Computed values

formula & symmetry & case & theory & remark & result & measured \\
\hline
LaPtCd & P$\bar{6}$2m, no. 189 & - & DFT (r2SCAN) & - & ρ$_{calc}$ 10.39 g cm⁻³; decomposition energy (negative if stable) -13 meV/atom; cohesive energy 4.51 eV atom⁻¹; density of states at the Fermi level 0.75 per eV per atom & - \\
10^19.6 cm⁻³ Na-doped SnSe from growth at 300 °C and anion share 0.3 & - & - & VASP (PBEsol) & - & log10 p (cm^-3) 19.60; acceptor ionization energy E$_{A}$ 0.00147 eV; log10 of the compensating charge density in cm⁻³ 14.08; supersaturation expressed as a chemical potential difference -0.0954 eV & - \\
CdTe & - & +2% biaxial strain in the (001) plane & LAK & - & lowest Γ-point phonon frequency excluding acoustic modes (imaginary reported as negative) 120.3 cm^-1 & - \\
ordered Sc$_{0.5}$Ga$_{0.5}$N & P3m1, no. 156 & +2% biaxial strain in the (0001) plane, other dimensions held & DFT (r2SCAN) & - & electron effective mass m* 0.20 mₑ & - \\
HgIBr & Cmc2$_{1}$, no. 36 & - & r2SCAN+rVV10 & - & ω$_{max}$(Γ) without LO-TO splitting 220 cm^-1; dominant Raman peak position (120–400 cm⁻¹ window) 151 cm^-1; Raman efficiency of the most intense line between 120 and 400 cm⁻¹ 3291.5 10⁻⁹ per cm and steradian; total Raman scattering efficiency in the 120–400 cm⁻¹ range (excluding LO modes) 3663.0 10⁻⁹ per cm and steradian; fraction of the full spectrum's integrated Raman intensity due to the strongest line from 120 to 400 cm⁻¹ 81 % & HgIBr (alloy, Cmc21): highest zone-centre phonon = 226 cm⁻¹ (Raman spectroscopy) \\
Zr(SCN)2Cl2 & P-1 & - & r2SCAN+D4 & - & formation energy per atom -0.71 eV atom⁻¹ & - \\
bcc Ba & - & - & DFT (PBE) & - & compression modulus 9 GPa & bulk modulus = 10.3 GPa (bcc, 298 K, annealed) \\
CrWN$_{2}$ & Amm2, no. 38 & - & hybrid DFT (HSE06) & - & computed E$_{g}$ (direct) 0.06 eV & - \\
ordered In$_{0.5}$Ga$_{0.5}$S & - & two-dimensional structure, two layers, turned 180°, S over Ga & PBE+D3(BJ) & - & computed minimum direct band gap 1.508 eV & - \\
Hf$_{2}$TiNbN$_{4}$ & I$\bar{4}$m2, no. 119 & - & DFT (r2SCAN) & - & a 4.442 Å; lattice constant c 8.860 Å; ρ$_{calc}$ 10.52 g cm⁻³; average nearest-neighbor distance ⟨d$_{NN}$⟩ 2.197 Å & - \\
FeOCl·H$_{2}$O & P2$_{1}$, no. 4 & - & r2SCAN+rVV10 & - & ρ$_{calc}$ 2.59 g cm⁻³; cohesive energy 3.99 eV atom⁻¹ & - \\
PrNiAs$_{2}$ & Cmme, no. 67 & - & DFT (r2SCAN) & - & formation energy per atom -0.98 eV atom⁻¹ & - \\
CsSeF$_{7}$ & R3, no. 146 & - & DFT (r2SCAN) & - & formation energy per atom -1.96 eV atom⁻¹ & - \\
KCl & - & at 8 GPa & DFT (PBEsol) & doubtful & mean coefficient of linear thermal expansion at T = 300 K 11.21 ppm/K; average Grüneisen parameter at 300 K 1.114 & KCl (Fm-3m) at ambient pressure: linear thermal expansion coefficient = 36 10⁻⁶/K (293 to 333 K), Grüneisen parameter = 1.6 (298.15 K, thermodynamic) \\
MgO & F$\bar{4}$3m, no. 216 & - & r2SCAN+U & - & ρ$_{calc}$ 2.82 g cm⁻³ & MgO (periclase, Fm-3m): density = 3.58 g/cm³ (298 K) \\
NaFeO$_{3}$ & R$\bar{3}$, no. 148 & - & DFT (PBE) & - & max. atomic moment 2.05 μB; magnetisation μ$_{0M}$ 0.00 T; ferromagnetic stabilization energy relative to the lowest competing magnetic order -150 meV per magnetic atom & - \\